DFT results

Calculations on graphite (C) (No. 194) ((0001) biaxial strain, ε = -0.5%) with optB88-vdW yield a mean atomic volume of 8.7 Å^3/atom. When unstrained C (P63/mmc) is measured, the volume is 8.82 Å³/atom (diffraction).
Calculations on CoCrO(AsO4) (No. 15) with r2SCAN yield a mean atomic volume of 11.5 Å^3/atom.
Calculations on the Au-Bi-Sn compound Au2BiSn (No. 187) with PBEsol yield a mean atomic volume of 23.9 Å^3/atom.
Calculations on Nb2AlC MAX phase (P63/mmc) with PBEsol yield a mean atomic volume of 14.3 Å^3/atom.
Calculations on rhombohedral Bi (No. 166) (under an applied pressure of 4 GPa) with LDA yield a mean atomic volume of 31.3 Å^3/atom. Measurements on Bi (R-3m) at ambient pressure find a volume of 35.38 Å³/atom (diffraction).
With PBEsol, we obtain for LaFeO3 (lanthanum iron oxide) (No. 167) a mean atomic volume of 11.2 Å^3/atom. In the lab, LaFeO3 (Pnma) shows a volume of 12.14 Å³/atom (275 K, diffraction).
Calculations on Ba2Ir3In (R-3m) with r2SCAN yield a mean atomic volume of 21.8 Å^3/atom.
With PET-OMat-S (machine-learned potential), we obtain for half-Heusler TiPtSn (No. 216) a mean atomic volume of 20.2 Å^3/atom. As measured, TiPtSn (F-43m) has a volume of 19.48 Å³/atom (diffraction).